Simulation summary

* F-43m DyNiSb(110) on Fddd BaAu2P4(001): r2SCAN+rVV10 shortest distance across 2.27 Å
* Sr10MgRu4O20 (space group I4/m): HSE06 electronic permittivity 15.7, refractive index 3.96, birefringence 2.504, reflectance below the gap 0.356, electronic polarisability 95.0 Å³ per formula unit
* La2Cu2O5 (space group C2/m): r2SCAN+U energy above hull 33 meV/atom, density 6.35 g/cm³
* RbKRe2O8 (space group C2/m): HSE06 calculated band gap 5.90 eV
* CaNi2Ga (space group R-3m): LDA density of states within about 0.2 eV of the Fermi level 0.627 states/eV per atom, mean Fermi velocity 4.479 10⁵ m/s
* RaPo (space group Fm-3m): r2SCAN electronic permittivity by r2SCAN 5.79
* Rb3IO5 (space group Cmcm): r2SCAN volume 19.4 Å³ per atom
* NaInSnCl4 (space group P21/m): r2SCAN+rVV10 mean Bader basin volume (Na) 9.8 Å³, mean Bader basin volume (In) 33.1 Å³, mean Bader basin volume (Sn) 28.0 Å³, mean Bader basin volume (Cl) 34.6 Å³
* ScFe2CoC (space group P4/mmm): r2SCAN volume 11.8 Å³ per atom
* Ca2Sb (space group I4/mmm): r2SCAN+rVV10 mean Bader charge (Ca) 1.29 e, mean Bader charge (Sb) -2.16 e
* C22H24N4O8 (space group P-1): r2SCAN with spin–orbit coupling valence spin splitting 0.00 meV, valence spin splitting coefficient α 0.00 eV Å, conduction spin splitting 0.00 meV, conduction spin splitting coefficient α 0.00 eV Å
* Hf8AgZn3 (space group P4/mmm): r2SCAN states at the Fermi level per eV per atom of its element (Hf 5d) 0.65, states at the Fermi level per eV per atom of its element (Ag 4d) 0.048, states at the Fermi level per eV per atom of its element (Zn 3d) 0.014
* Hf2TiRu (space group P4/mmm), +1.5% biaxial strain parallel to (001): OFR2 volume 18.2 Å³ per atom
* NaSmSe2 (space group R-3m), N on Se's site, in the growth that favours it most: r2SCAN+rVV10 with HSE06 band edges formation energy with Fermi level at valence band top (charge +2) 1.55 eV, formation energy with Fermi level at valence band top (charge 0) 2.21 eV, formation energy with Fermi level at valence band top (charge -1) 2.59 eV
* post-perovskite calcium iridate: PBE0 calculated band gap 2.10 eV [measured: band gap 0.34 eV (post-perovskite, resistivity)]
* wurtzite indium(III) antimonide, electrons as charge carriers: r2SCAN with spin–orbit coupling (remark: The undoped crystal's own electrons and holes change the coefficient by 10 μV/K or more up to 10¹⁸ per cm³ at 600 K and up to 10¹⁹ at 900 K, and the second set's often at heavier doping and lower temperature too. Those values hang on the gap, and on giving electrons and holes the same relaxation time. r2SCAN can close a real gap. HSE06 gives these bands a gap of 0.12 eV) Seebeck coefficient at 300 K (doping 1e+18 per cm³) -72 μV/K, Seebeck coefficient at 300 K (doping 1e+19 per cm³) -49 μV/K
* La7BiBr12 (space group R-3m): r2SCAN+rVV10 resistivity times mean free path along worst axis 58.3 ×10⁻¹⁶ Ω m²
* w-BN (space group P63mc), +1.2% uniaxial strain along [1-100]: HSE06 calculated smallest direct gap 9.739 eV [measured: BN (hexagonal (layered), P63/mmc): smallest direct gap 6.42 eV (film, 300 K, photocurrent excitation spectroscopy)]
* Ag4Au3In (space group C2/m): r2SCAN states at Fermi level with spin-orbit coupling 0.27 per eV per atom
* PdTi2S6 (space group P-1), at a temperature of 300 K: r2SCAN+rVV10 median speed (heat carriers along the worst direction) 1.4 km/s, median lifetime (heat carriers along the worst direction) 40 ps
* Mn2SiO3(OH)2·H2O (space group Pca21): r2SCAN+U+rVV10 shifted to the HSE06 gap onset of direct absorption at 1 per μm 4.99 eV, calculated onset above band gap 0.93 eV, onset of direct absorption at 10 per μm 6.26 eV, direct absorption at 589 nm 0.00 per μm, efficiency of an ideal solar cell 0.5 μm thick by direct absorption 0.0 %
* lanthanum hafnium oxide (space group P21): r2SCAN electron Frohlich coupling 7.70, mean longitudinal polar phonon 60 meV
* cubic Rh(110)/cubic AgI(110): r2SCAN+rVV10 (remark: this method failed a lab check: work of separation) work of separation 1.78 J/m²
* Ce2NbWN6 (space group P21/c): r2SCAN mean Bader charge (Ce) 2.09 e, mean Bader charge (Nb) 2.42 e, mean Bader charge (W) 2.56 e, mean Bader charge (N) -1.53 e
* BaPdMoO6 (space group P312): r2SCAN (remark: without LO-TO splitting) top optical phonon 735 cm⁻¹
* monoclinic hafnia (space group P21/c), pair made of Mg incorporated on the Hf sublattice and Y incorporated on the Hf sublattice: HSE06 (remark: the host may rearrange around Mg_Hf–Y_Hf(+1); the host may rearrange around Mg_Hf(+1)) binding energy (positive if they attract) (Mg_Hf(+1) + Y_Hf(0) → Mg_Hf–Y_Hf(+1)) 0.87 eV
* YPt2Si (space group Cmcm): r2SCAN states at the Fermi level 0.29 per eV per atom
* Li2Ca2P6O18·8H2O (space group P-1): r2SCAN shifted to the HSE06 gap refractive index at long wavelengths 1.53, electronic permittivity 2.33, refractive index at 589 nm 1.54, birefringence at long wavelengths 0.015, birefringence at 589 nm 0.015, Abbe number 84
* Y2BiSb (space group I41/amd): r2SCAN+rVV10 electrons per atom (filled shells, Y 4d) 1.9, electrons per atom (filled shells, Bi 6s) 1.6, band centre from the Fermi level (filled shells, Bi 6s) -10.83 eV, electrons per atom (filled shells, Bi 6p) 3.9, band centre from the Fermi level (filled shells, Bi 6p) -2.24 eV, electrons per atom (filled shells, Sb 5s) 1.5
* FeSi-type manganese monosilicide, (110) facet: r2SCAN surface energy 1.83 J/m²
* Hf4WO11 (space group C2), temperature: 300: Boltzmann equation in the hybrid HSE06 mean lattice thermal conductivity at 300 K by the Boltzmann equation in HSE06 6.42 W/(m K), lattice thermal conductivity in HSE06 at 300 K in the worst direction 4.08 W/(m K), ratio of the lattice thermal conductivity in HSE06 at 300 K in the best direction to that in the worst 2.4, mean width of the phonons, as a share of their frequency, in HSE06 at 300 K 1.9 %, share of the lattice thermal conductivity that is tunnelling between modes at 300 K by the Boltzmann equation in HSE06 5.88 %
* RaS2 (space group C2/c), -1.6% biaxial strain parallel to (001): PBEsol calculated smallest direct gap 1.481 eV